Computed values

r2SCAN shifted to the HSE06 gap gives CsK2Tl3F6 (C2/m) a RI (long-wavelength limit) of 1.74, an electronic part of the relative permittivity (ε_el) of 3.03, a refractive index at a wavelength of 589 nm of 1.78, a long-wavelength Δn of 0.036, a birefringence value (Δn) at λ = 589 nm of 0.047 and a V-number of 25.
HSE06 + spin-orbit coupling gives HgCd2Te2Se (Cmc21) a S (undoped, τ ∝ 1/DOS, 600 K) of -648 μV/K and a S (undoped, τ ∝ 1/DOS, 900 K) of -426 μV/K.
DFT-r2SCAN predicts that the (20-1) surface of monoclinic Dy2O3 (C2/m) (remark: 4f levels left out) has a surface ionization potential of 6.45 eV.
DFT-HSE06 gives double perovskite Sr2AlTaO6 (Fm-3m) an electronic part of the relative permittivity (ε_el) of 3.86, an optical refractive index of 1.96, a birefringence magnitude of 0.000, a normal-incidence reflectance below the band gap of 0.106 and an electronic contribution to the polarizability of 13.8 Å³ per formula unit.
DFT-HSE06 gives Mg incorporated on the Si sublattice next to antisite Si on the C sublattice in 4H-SiC (remark: Mg_Si–Si_C(+4) may not be converged) a complex binding energy for (Mg(Si)-Si(C)) (q = +4) from Mg(Si) (q = +1) + Si(C) (q = +1) + 2 h⁺ (positive means attraction) of 4.88 eV.
DFT-HSE06 gives UB12 (Fm-3m) a volume of 7.8 Å^3/atom. When it is measured, the volume is 8.01 Å³/atom (diffraction).
DFT-r2SCAN predicts that K2PdC2 (P-3m1) (300 K) has a median group speed of heat-carrying modes in the direction of poorest heat conduction of 1.5 km s⁻¹ and a median τ of heat-carrying phonons along the direction of lowest κ of 11 ps.
DFT-HSE06 gives ordered Sn0.125Si0.875 (I-42m) a computed energy gap of 1.02 eV.
r2SCAN+rVV10 gives tetragonal CuAl2(101)/rhombohedral NaRhO2(10-14) a shortest interatomic distance across the interface of 1.77 Å and a potential step due to the interface dipole of 1.56 eV.
DFT-r2SCAN gives YFeZnGe2 (P3m1) a G of 38 GPa and a Young's modulus of elasticity of 99 GPa.
r2SCAN+rVV10 predicts that Ba3Tl4Sb4 (Immm) has a ⟨ε_2^inter⟩ (800–2500 nm) of 18.
DFT-PBEsol gives alpha-ZnP2 (P43212) (+4.5% shear strain between [001] and [100]) a static relative permittivity of 11.2. Experimentally, unstrained ZnP2 (P21/c) has a static permittivity of 10.1 (along b).